Computed values

With SevenNet-l3i5 (machine-learned potential), we obtain for FeMnSe3 (Cmc21) a bulk elastic modulus of 90 GPa. Calculations on orthoferrite SmFeO3 (Pnma) with r2SCAN+U yield a bulk elastic modulus of 190 GPa. Measurements on it find a bulk modulus of 183 GPa (orthorhombic perovskite, powder, synchrotron XRD in diamond anvil cell).